DFT results

With optPBE-vdW, we obtain for tetragonal Y2PdAg [#123] ((110) in-plane biaxial strain of -2%) an atomic volume of 22.5 Å³/atom. Calculations on tetragonal ScAsS [#129] with r2SCAN+rVV10 yield an atomic volume of 18.0 Å³/atom. Calculations on rhombohedral Ag4BiF8 [#166] with DFT-r2SCAN yield an atomic volume of 18.3 Å³/atom. Calculations on monoclinic BaCu2H4 [#9] with DFT-r2SCAN yield an atomic volume of 12.7 Å³/atom. Calculations on tetragonal W8Pd [#139] with EAM (force field) yield an atomic volume of 16.1 Å³/atom. Calculations on tetragonal La3MnSb [#99] with DFT-HSE06 yield an atomic volume of 28.6 Å³/atom. Calculations on triclinic BeGa2Te3Se [#1] with DFT-r2SCAN yield an atomic volume of 27.3 Å³/atom. With r2SCAN+U+rVV10, we obtain for triclinic KCu2CrCl8 [#2] an atomic volume of 24.0 Å³/atom. With DFT (LDA), we obtain for orthorhombic Rb2TeS2 [#36] ((001) in-plane biaxial strain of +3%) an atomic volume of 30.5 Å³/atom. With DFT-r2SCAN, we obtain for monoclinic Hf4Nb2C3P3 [#15] an atomic volume of 14.6 Å³/atom. Calculations on tetragonal SiC [#136] (-3% uniaxial deformation along [100]) with vdW-DF3-opt1 yield an atomic volume of 10.7 Å³/atom. Measurements on unstrained SiC (R3m) find a volume of 10.33 Å³/atom (diffraction). With DFT-HSE06, we obtain for NiWO4 [P2/c] an atomic volume of 10.7 Å³/atom. Measurements on it find a volume of 10.65 Å³/atom (diffraction). Calculations on tetragonal Ca4SnTe5 [#139] with DFT-r2SCAN yield an atomic volume of 32.6 Å³/atom. With DFT-r2SCAN, we obtain for BaCeTcN4 [P21/m] an atomic volume of 18.2 Å³/atom. With r2SCAN+rVV10, we obtain for orthorhombic Cu3As2 [#63] an atomic volume of 15.3 Å³/atom. Calculations on rhombohedral Ta2AlC [#160] with SCAN yield an atomic volume of 14.1 Å³/atom.